| formula | space group | case | functional | remark | result | measured |
|---|---|---|---|---|---|---|
| AlGa2PAs2 | I-4m2 | +3% uniaxial strain along [100] | DFT (PBEsol) | - | lowest ω_opt(Γ) (< 0 if imaginary) 80.52 cm-1 | - |
| GdCd4O(BO3)3 | Cm | - | r2SCAN shifted to the HSE06 gap | - | E_onset (direct absorption, α = 1/μm) 4.74 eV; calculated E_onset − Eg 1.03 eV; E_onset (direct absorption, α = 10/μm) 5.70 eV; direct absorption coefficient at 589 nm 0.00 per μm; limiting efficiency of a 0.5-micrometre-thick solar cell based on the direct absorption spectrum 0.0 % | - |
| Dy2Cu(SO4)2(TeO3)2(001) | P-1 | terminated by Dy over O, from the bulk band edges | DFT (r2SCAN) | 4f levels left out | CBM depth below vacuum 4.95 eV | - |
| LaY3Te4 | Cmmm | - | r2SCAN+rVV10 | metallic, and in good metals electrons carry most of the heat | ratio of bulk modulus to shear modulus 2.63; longitudinal wave velocity 3.98 km s⁻¹; transverse wave speed cT 2.00 km s⁻¹; average sound velocity 2.24 km s⁻¹; Debye temperature 215 K; minimum lattice thermal conductivity 0.46 W/m-K | - |
| palmierite-type strontium orthovanadate(0001) | - | terminated by Sr over 3 O, from the bulk band edges | hybrid DFT (HSE06) | - | CBM depth below vacuum 0.09 eV | - |
| La6Mg2CoRu | Fm-3m | - | DFT (r2SCAN) | - | closest La–Co contact distance 2.69 Å; closest La–Ru contact distance 2.76 Å; closest La–Mg contact distance 3.86 Å | - |
| MgTa2B6 | P6/mmm | - | DFT (r2SCAN) | - | DOS at EF with SOC 0.15 per eV per atom; E_coh with spin-orbit coupling 6.59 eV per atom | - |
| Ga2Se2Te | I41md | - | SG4 | - | volume per atom 27.9 Å³/atom | volume 28.26 Å³/atom (diffraction) |
| La2MgCrO6 | C2/m | - | r2SCAN+U | - | electric field gradient Vzz at La 11.0 ×10²¹ V/m²; ηQ(La) 0.94; La NQCC (absolute value) 54.8 MHz; highest pure quadrupole resonance frequency of lanthanum 10.6 MHz; electric field gradient Vzz at Mg 0.23 ×10²¹ V/m²; ηQ(Mg) 0.86 | - |
| diantimony pentoxide | C2/c | n-type carriers | HSE06+SOC | - | maximum power factor divided by relaxation time at 300 K 2.1 ×10¹⁰ W/(m K² s); maximum power factor divided by relaxation time at 600 K 5.9 ×10¹⁰ W/(m K² s); maximum power factor divided by relaxation time at 900 K 11 ×10¹⁰ W/(m K² s) | - |
| Sr6NiRu2O12 | C2/m | at 300 K | r2SCAN+U | - | κL 3.5 W/m-K; κL (isotopically pure) 3.5 W/m-K; lattice thermal conductivity at a grain size of 100 nm 2.6 W/m-K; lattice thermal diffusivity 1.4 mm²/s; volumetric specific heat at constant volume 2.49 MJ/(m³ K); heat-capacity-weighted phonon–phonon linewidth in per cent of frequency 2.8 | - |
| V2NiGe | P4/mmm | - | DFT (r2SCAN) | - | density of states at the Fermi energy 0.47 per eV per atom | - |
| fcc calcium metal | - | - | MACE-MPA-0 (machine-learned potential) | - | volume per atom 42.6 Å³/atom | volume 43.63 Å³/atom (299 K, diffraction) |
| RbMnZrS3 | Cmcm | - | hybrid DFT (HSE06) | - | calculated spin-resolved band gap (one channel) 2.04 eV | - |
| In3AsSb2 | F222 | - | WC | doubtful: it includes the strain energy of another functional's geometry | ΔEf -0.01 eV per atom | - |
| C24H16F4I2N2 | P-1 | - | rVV10 | doubtful | electron effective mass m* 5.52 m_e | - |
| Sr8Rh2P | C2/m | - | DFT (r2SCAN) | - | per-atom electron population of the occupied Rh(4d) states 9.1; rhodium 4d band centre (filled states only, Fermi level at zero) -1.49 eV; per-atom electron population of the occupied P(3p) states 4.9; phosphorus 3p band centre (filled states only, Fermi level at zero) -2.19 eV | - |
| LuGa3C3 | Cc | - | DFT (r2SCAN) | - | average Ga-site bond length (3 nearest neighbors) 2.044 Å | - |
| MgRh3B | Imm2 | - | DFT (r2SCAN) | - | N_4d(EF) of Rh in states/(eV·Rh atom) 1.05; N_2p(EF) of B in states/(eV·B atom) 0.23 | - |
| Ag2InAl | Pmm2 | - | DFT (r2SCAN) | - | interband imaginary permittivity ε″ at 3 eV 12; interband imaginary permittivity ε″ at 5 eV 2.6 | - |
| iron digermanide | P42/mnm | - | DFT (r2SCAN) | - | energy difference ΔE with respect to the I4/mcm phase 53.14 meV/atom | - |
| terbium(III) formate | R3m | - | DFT (r2SCAN) | - | NLO coefficient d_powder 1.50 pm/V; max. d_SHG (all polarizations parallel) 2.14 pm/V; Miller's delta 0.198 pm/V | - |
| Cs2CaSnO4 | P2/m | - | DFT (PBEsol) | - | electron effective mass m* 0.31 m_e | - |
| amorphous In72Ga18Zn10 oxide | - | - | r2SCAN+rVV10 | a learned potential made the glass; this method failed its lab check; its conductivities tend to be low | vibrational thermal conductivity at 100 K in the Allen–Feldman model 0.452 W/m-K; vibrational thermal conductivity at 150 K in the Allen–Feldman model 0.586 W/m-K; vibrational thermal conductivity at 200 K in the Allen–Feldman model 0.677 W/m-K; vibrational thermal conductivity at 250 K in the Allen–Feldman model 0.739 W/m-K; vibrational thermal conductivity at 400 K in the Allen–Feldman model 0.832 W/m-K; vibrational thermal conductivity at 500 K in the Allen–Feldman model 0.860 W/m-K | - |
| LiAc2TcO6 | P21/c | - | DFT (r2SCAN) | - | electron effective mass in a direction tilted 13 degrees from the c axis 4.6 m_e; electron m* (∥ b) 7.3 m_e; me* at 13° from the (100) plane normal 7.9 m_e | - |
| Cs3La2CeSe6 | C2/m | - | r2SCAN+rVV10 | - | mean Bader charge on cesium atoms 0.77 e; mean Bader charge on lanthanum atoms 1.86 e; mean Bader charge on cerium atoms 1.82 e; mean Bader charge on selenium atoms -1.31 e | - |
| SrCaPtAu | F-43m | - | DFT (r2SCAN) | - | absorption cross section per particle volume (C_abs/V) for a small sphere immersed in water, 400 to 700 nm 22 μm²/μm³; absorption cross section per particle volume (C_abs/V) for a small sphere immersed in water, 700 to 1350 nm 11 μm²/μm³ | - |
| SrCaMo2O8 | I-4m2 | (101) surface, ending in O over Mo, O and 2 O, from the bulk band edges | hybrid DFT (HSE06) | - | CBM depth below vacuum 4.96 eV | - |
| CsNaTe | P4/nmm | point defect Mg_Na, in the growth that favours it most | r2SCAN+rVV10 with HSE06 band edges | further charges may be stable | formation energy E_f of the defect with charge +1 for a Fermi level at the top of the valence band -1.72 eV; formation energy E_f of the defect with charge -1 for a Fermi level at the top of the valence band 4.58 eV | - |
| Ru2O5 | C2/c | (11-1) surface | DFT (r2SCAN) | - | specific surface energy 1.11 J/m2 | - |
| InGaZnO4 glass | - | point defect As_Ga | hybrid DFT (HSE06) | this method missed its lab check; a learned potential made the glass | standard deviation of the vertical +1 → +2 trap level above the valence band edge, taken over sites 0.40 eV; standard deviation of the vertical 0 → +1 trap level above the valence band edge, taken over sites 0.11 eV | - |
| Rb2PdVS4 | Fddd | - | r2SCAN+rVV10 | - | N_4d(EF) of Pd in states/(eV·Pd atom) 0.99; N_3d(EF) of V in states/(eV·V atom) 0.27; N_3p(EF) of S in states/(eV·S atom) 0.46 | - |